| Compound | Space group | System | experiment | Functional | Remark | Result |
|---|---|---|---|---|---|---|
| BiAuKRb | Ama2, No. 40 | Te replacing Bi, 1 in every 8 substituted | - | mBEEF | doubtful: it includes the strain energy of another functional's geometry | substitution energy -0.49 eV |
| AlNaCs₂Br₃F₃ | Fmm2, No. 42 | - | - | LDA | doubtful | hole mass (harmonic mean over directions) 1.010 m_e |
| Mo₉Se₁₁ | P6₃/m, No. 176 | tantalum dissolved at low concentration | - | r2SCAN | it replaces Mo | heat of solution at saturation 0.06 eV; change of volume 3.4 Å³ per solute atom |
| Ir₆VNb | P-6m2, No. 187 | - | - | r2SCAN | - | mean Bader basin volume (Nb) 10.8 Å³; mean Bader basin volume (V) 8.7 Å³; mean Bader basin volume (Ir) 15.9 Å³ |
| IrNb₂Zr | F-43m, No. 216 | - | - | r2SCAN | - | plasma frequency 5.00 eV; rms Fermi velocity 4.95 ×10⁵ m/s; resistivity times mean free path 11.3 ×10⁻¹⁶ Ω m² |
| CrTeS | F-43m, No. 216 | - | - | r2SCAN | - | largest spin moment within a sphere 2.46 μB; best other order less best altermagnet -42 meV per magnetic atom |
| TiTl₂O₅ | Pnma, No. 62 | - | - | r2SCAN+rVV10 | - | density 8.75 g/cm³; energy above competing phases -17 meV/atom; cohesive energy 4.80 eV/atom |
| Ga₇Mg | Fm-3m, No. 225 | - | - | r2SCAN | - | colour CIELAB (L*) 96; colour CIELAB (a*) 1; colour CIELAB (b*) -1; colour CIELAB (C*) 1 |
| Pt₉Ca₂Ba | R-3m, No. 166 | - | - | r2SCAN | - | states at the Fermi level 0.46 per eV per atom |
| GaZnAcCa | F-43m, No. 216 | - | - | r2SCAN | - | reflectance (450 nm) 71 %; reflectance (550 nm) 65 %; reflectance (633 nm) 61 %; reflectance (650 nm) 60 % |
| Sc₄O | Pm-3m, No. 221 | - | - | HSE06 | - | lowest optical phonon at the zone centre (negative if imaginary) 203.1 cm⁻¹ |
| CuPtLa₂C | P4/mmm, No. 123 | - | - | vdW-DF | - | density of states within about 0.2 eV of the Fermi level 0.793 states/eV per atom |
| Cd₄Zn₂SeTe₅ | P3m1, No. 156 | +1.5% equibiaxial strain in (0001) | - | HSE06 | - | lowest optical phonon at the zone centre (negative if imaginary) 21.78 cm⁻¹ |
| Sn₂RuMg | Cmcm, No. 63 | - | - | r2SCAN | - | density 7.59 g/cm³; energy above competing phases 16 meV/atom; cohesive energy 3.82 eV/atom; states at Fermi level 0.24 per eV per atom |
| L12 FePd3 | Pm-3m | - | saturation moment per atom = 1.1 μB (magnetic induction) | r2SCAN | - | net magnetic moment 1.11 μB per atom |
| CsAgMnSe2 | I-4m2 | - | - | HSE06 | - | theoretical least direct gap 2.49 eV |